When intermetallic LaMgCu₂Al (space group I4̄m2, tetragonal) is calculated with r2SCAN meta-GGA, the permittivity at 633 nm (ε1) is -7.0 and the permittivity at 633 nm (ε2) is 17.

When InGa₃N₄(010) [wurtzite (11-20)] covered by LaCuO₃(011̄2) is calculated with r2SCAN+rVV10, the shortest distance across is 1.86 Å and the interface dipole is 0.81 eV.

When α-CrF₄ is calculated with r2SCAN+U+rVV10, the electrons per atom (filled shells, Cr 3d) is 3.7, the band centre from the valence band top (filled shells, Cr 3d) is -3.39 eV, the electrons per atom (filled shells, F 2p) is 5.5 and the band centre from the valence band top (filled shells, F 2p) is -3.37 eV.

We ran r2SCAN+rVV10 on amorphous Ta71Zr29 oxide (remark: a learned potential made the glass) and found that its Cahill-Pohl minimum thermal conductivity at 300 K is 0.80 W/(m K), its Cahill-Pohl minimum thermal conductivity at high temperature is 0.86 W/(m K), its longitudinal speed of sound is 4.28 km/s and its transverse speed of sound is 2.26 km/s.

When free carriers (electrons) in W₃MoTe₆Se₂ (space group P3m1, trigonal) is calculated with HSE06 + spin-orbit coupling, the Seebeck coefficient at 900 K (doping 1e+18 per cm³) is -83 μV/K, the Seebeck coefficient at 900 K (doping 1e+19 per cm³) is -164 μV/K and the Seebeck coefficient at 900 K (doping 1e+20 per cm³) is -133 μV/K.

We ran r2SCAN meta-GGA on the cadmium zinc sulfide CdZnS₂ (space group I4̄2d, tetragonal) and found that its gap slope with pressure is 44.2 meV/GPa, its theoretical gap slope with log volume is -3.05 eV, its theoretical least direct gap slope with log volume is -3.05 eV and its hydrostatic bulk modulus is 68.9 GPa. Experiment gives Cd0.5Zn0.5S (alloy) a pressure slope of the gap of 53 meV/GPa.

We ran r2SCAN+rVV10 on C₄H₁₀N₃O₅P (space group P1̄, triclinic) and found that its volume is 9 Å³ per atom. Experiment gives it a volume of 9.71 Å³/atom (293 K, diffraction).

We ran PET-OMAD-S (machine-learned potential) on Ga₂Al₄N₃As₃ (space group P3m1, trigonal) and found that its formation energy is -0.4 eV per atom.

When intermetallic Y₅Ir₄Cu (space group P4/mmm, tetragonal) is calculated with r2SCAN meta-GGA, the density is 10.5 g/cm³.

We ran vdW-DF2 on YMnSiN (space group P4/nmm) (remark: doubtful: it includes the strain energy of another functional's geometry) and found that its formation energy is -0.9 eV per atom.

We ran r2SCAN meta-GGA on the barium calcium niobium oxide BaCaNb₄O₁₂ (space group P4/mmm, tetragonal) and found that its energy above hull is 113 meV/atom, its cohesive energy is 6.56 eV/atom and its density is 4.94 g/cm³.

We ran r2SCAN meta-GGA on intermetallic Pd₂Au₂Zn (space group C2/m, monoclinic) and found that its states at Fermi level with spin-orbit coupling is 0.31 per eV per atom.

When scheelite LuVO₄ is calculated with r2SCAN meta-GGA, the highest polar longitudinal frequency is 915 cm-1.

When free carriers (electrons) in zinc beryllium sulfide ZnBeS₂ (space group P4̄m2, tetragonal) is calculated with HSE06 + spin-orbit coupling, the highest power factor over relaxation time (300 K) is 9.1 ×10¹⁰ W/(m K² s), the highest power factor over relaxation time (600 K) is 27 ×10¹⁰ W/(m K² s) and the highest power factor over relaxation time (900 K) is 49 ×10¹⁰ W/(m K² s).

When the calcium zinc aluminum germanide Ca₂Zn₄AlGe₃ (space group P4̄m2, tetragonal) is calculated with r2SCAN meta-GGA, the interband ε2 (3 eV) is 22 and the interband ε2 (5 eV) is 6.6.

When intermetallic Ca₄MgAu (space group C2/c, monoclinic) is calculated with r2SCAN meta-GGA, the nearest neighbours (Ca–Au) is 3.03 Å and the nearest neighbours (Ca–Mg) is 3.43 Å.

When Ga₈O₅(BO₄)(BO₃)₃ (space group Cm, monoclinic) (temperature: 300, grain: 1) is calculated with Boltzmann equation in r2SCAN, the mean lattice thermal conductivity at 300 K by the Boltzmann equation in r2SCAN is 5.30 W/(m K), the lattice thermal conductivity in its worst direction at 300 K by the Boltzmann equation in r2SCAN is 3.98 W/(m K), the ratio of the best direction's lattice thermal conductivity to the worst's at 300 K by the Boltzmann equation in r2SCAN is 1.81, the mean width of the phonons, as a share of their frequency, at 300 K by the Boltzmann equation in r2SCAN is 1.60 %, the share of the lattice thermal conductivity that is tunnelling between modes at 300 K by the Boltzmann equation in r2SCAN is 8.00 % and the mean lattice thermal conductivity in grains of 1 nm at 300 K by the Boltzmann equation in r2SCAN is 0.760 W/(m K).

We ran r2SCAN meta-GGA on MgPt₇Ge₂Bi₂ (space group I4/mmm, tetragonal) and found that its states at the Fermi level is 0.43 per eV per atom.

We ran HSE06 hybrid DFT on Sc₃SiSe₂(001) (space group Immm, orthorhombic) (11.5 Å thick layer) and found that its theoretical band gap is 0.0 eV.

We ran r2SCAN + spin-orbit coupling on free carriers (electrons) in matlockite-type SrBrF (space group P4/nmm, tetragonal) and found that its highest power factor over relaxation time (with a coefficient of at least 100 microvolt per K, 300 K) is 3.4 ×10¹⁰ W/(m K² s) and its highest power factor over relaxation time (with a coefficient of at least 100 microvolt per K, 600 K) is 13 ×10¹⁰ W/(m K² s).

We ran MACE-MPA-0 (machine-learned potential) on NiCO₃ (space group R3̄c, rhombohedral) (+2% [11̄00] uniaxial strain) (remark: not the ground state) and found that its volume is 9 Å³ per atom. In the lab, unstrained NiCO3 (R-3c) shows a volume of 9.05 Å³/atom (diffraction).

When B3 BeS is calculated with r2SCAN meta-GGA, the shear modulus is 70 GPa and the Young's modulus is 169 GPa.

When free carriers (electrons) in Bi₂Ge₂S₅ (space group P3̄m1, trigonal) is calculated with HSE06 + spin-orbit coupling, the highest power factor over relaxation time (300 K) is 2.4 ×10¹⁰ W/(m K² s), the highest power factor over relaxation time (600 K) is 11 ×10¹⁰ W/(m K² s) and the highest power factor over relaxation time (900 K) is 23 ×10¹⁰ W/(m K² s).

When free carriers (electrons) in barium bismuth oxide Ba₃Bi₂O₆ (space group I4/mmm, tetragonal) is calculated with r2SCAN + spin-orbit coupling (remark: The undoped crystal's own electrons and holes change the coefficient by 10 μV/K or more up to 10¹⁸ per cm³ at 600 K and up to 10¹⁹ at 900 K, and the second set's often at heavier doping and lower temperature too. Those values, of which some even have their sign reversed, hang on the gap, and on giving electrons and holes the same relaxation time. r2SCAN usually makes a gap too narrow. HSE06 gives these bands a gap of 1.00 eV), the Seebeck coefficient at 300 K (doping 1e+18 per cm³) is -615 μV/K, the Seebeck coefficient at 300 K (doping 1e+19 per cm³) is -417 μV/K, the Seebeck coefficient at 300 K (doping 1e+20 per cm³) is -222 μV/K and the Seebeck coefficient at 300 K (doping 1e+21 per cm³) is -44 μV/K.

When the magnesium vanadium oxide MgV₄O₁₀ (space group P1̄, triclinic) is calculated with r2SCAN+U, the effective density of valence states at 300 K is 1.9e+20 per cm³, the distance to the next valence band of its spin is 0.13 eV and the distance to the valence top of the other spin is 1.54 eV.

We ran r2SCAN with HSE06 band edges on a bromine-on-sulfur substitution (Br_{S}) in IrPS (space group P2₁3, cubic) (remark: further charges may be stable) and found that its emission width at 300 K (hole capture at charge 0) is 0.31 eV.

We ran r2SCAN meta-GGA on intermetallic Sc₅Pt₄In (space group P4/mmm, tetragonal) and found that its absorption of a small sphere in water (400 to 700 nm) is 26 μm²/μm³ and its absorption of a small sphere in water (700 to 1350 nm) is 7.1 μm²/μm³.

When the (100) surface of B2 MnNi (space group Pm-3m) (ending in Mn over Ni) is calculated with r2SCAN meta-GGA, the work function is 3.4 eV.

We ran r2SCAN+U on the potassium chromium fluoride KCrF₄ (space group Cmcm, orthorhombic) and found that its magnetic moment is 0.0 μB per atom.

When AlVPd2 (space group P4/mmm) is calculated with r2SCAN meta-GGA, the density is 8.595 g/cm³, the mean distance to the nearest neighbour is 2.642 Å, the lattice constant a is 2.790 Å, the lattice constant c is 7.217 Å and the mean distance from the Al site to its 12 nearest neighbours is 2.670 Å.

We ran diffusion Monte Carlo on cohesion (with LDA's fixed nodes) on LiAsTeO₆ (space group P3̄1c, trigonal) and found that its cohesive energy by diffusion Monte Carlo is 3.89 eV per atom.

When the rubidium potassium neptunium fluoride RbK₂NpF₆ (space group P2₁/c, monoclinic) is calculated with r2SCAN meta-GGA, the site moments (Np) is 3.42 μB.